Computed values

HSE12s run on Na2PbI4 (No. 65) finished: computed widest gap near the Fermi level = 3.539 eV, computed gap between filled and empty levels = 3.539 eV
HSE06 run on Rb4AuBr3 (No. 65), neutral rubidium monovacancy (V(Rb)) (next to 1 Au and 5 Br), 32-atom cell finished: computed widest gap near the Fermi level = 3.524 eV, computed gap between filled and empty levels = 0.082 eV, net spin moment of the cell = 1 μB, largest spin moment on one atom = 0.376 μB
SOGGA11 run on cadmium cyanamide (No. 166), germanium dopant on a nitrogen site (Ge(N)), 6.25% Ge finished: computed widest gap near the Fermi level = 1.321 eV, computed gap between filled and empty levels = 0.000 eV
HSE03 run on chalcopyrite silver gallium telluride, niobium dopant on a silver site (Nb(Ag)), 12.5% Nb finished: computed widest gap near the Fermi level = 0.590 eV, computed gap between filled and empty levels = 0.000 eV [measured: undoped AgGaTe2 (chalcopyrite, I-42d): band gap = 1.32 eV (298 K, direct)]
GW (G0W0 from r2SCAN) run on Si2S3Se (Cm), As substituting for S (site 2 of 3), 1 in 24 finished: computed widest gap near the Fermi level = 2.292 eV, computed gap between filled and empty levels = 2.292 eV
PBEsol run on InGaN2 (No. 160), neutral nitrogen monovacancy (V(N)) (next to 3 Ga and 1 In), 28-atom cell finished: computed widest gap near the Fermi level = 1.418 eV, computed gap between filled and empty levels = 0.000 eV [measured: In0.5Ga0.5N (alloy, wurtzite, P63mc): band gap = 1.75 eV (film, 295 K, optical absorption)]
PBEsol run on Sr2H3NO6 (No. 189), silicon dopant on a nitrogen site (Si(N)), 25% Si finished: computed widest gap near the Fermi level = 2.849 eV, computed gap between filled and empty levels = 0.000 eV
DD-r2SCANH run on Li3Tl2Br5 (No. 12), neutral bromine monovacancy (V(Br)) (site 3 of 3), 30-atom cell finished: computed widest gap near the Fermi level = 2.751 eV, computed gap between filled and empty levels = 1.583 eV, net spin moment of the cell = 1 μB, largest spin moment on one atom = 0.101 μB
r2SCAN run on Ga4Al4AsSb7 (No. 8), tin dopant on an aluminum site (Sn(Al)) (site 4 of 4), 1 in 12 finished: computed widest gap near the Fermi level = 0.593 eV, computed gap between filled and empty levels = 0.000 eV
SCAN run on SnGe5Si8 (Imm2), P substituting for Ge (site 3 of 5), 1 in 10 finished: computed widest gap near the Fermi level = 0.443 eV, computed gap between filled and empty levels = 0.000 eV
HISS run on VPt3S2Se6, sheet finished: computed widest gap near the Fermi level = 1.418 eV, computed gap between filled and empty levels = 1.418 eV, largest spin moment on one atom = 1.328 μB
DD-RSH-CAM run on Cd3ZnSe2Te2 (No. 6), neutral cadmium monovacancy (V(Cd)) (site 3 of 3), 32-atom cell (remark: doubtful: a hybrid seldom loses a moment, so this one has probably kept a false state from its start) finished: computed widest gap near the Fermi level = 1.300 eV, net spin moment of the cell = 0.000 μB, largest spin moment on one atom = 0.000 μB
HSE06 run on K2BaCuN6O12 (No. 69) finished: computed widest gap near the Fermi level = 2.649 eV, computed gap between filled and empty levels = 2.649 eV, largest spin moment on one atom = 0.665 μB
HSE03 run on Ba2InSbSe5 (No. 4) finished: computed widest gap near the Fermi level = 1.310 eV, computed gap between filled and empty levels = 1.310 eV [measured: Ba2InSbSe5 (Cmc21): band gap = 1.92 eV (powder)]
HSEsol run on Sr3GeO5 (I4/mcm), Si substituting for Ge, 1 in 4 finished: computed widest gap near the Fermi level = 4.689 eV, computed gap between filled and empty levels = 4.689 eV
r2SCAN0 run on CaSnO3 (R-3) finished: computed widest gap near the Fermi level = 6.123 eV, computed gap between filled and empty levels = 6.123 eV [measured: band gap = 4.4 eV (powder, optical absorption)]